formula, symmetry, case, observed, theory, "calculated direct gap E_g,dir [eV]"
Cl1 N1 Tl2, Pmn2₁, -, -, LDA, 0.736
HfSn2TiO8, C2/m, -, -, r²SCAN0, 4.898
S1 Zn1, P6₃/mmc, -, "S1 Zn1 (sphalerite, F-43m): band gap 3.6 eV", PBEsol, 1.768
cubic BaF₂, Fm3̄m, at 4 GPa, BaF2 (Fm-3m) at ambient pressure: smallest direct gap 11.0 eV (far-UV reflectance), PBEsol, 7.227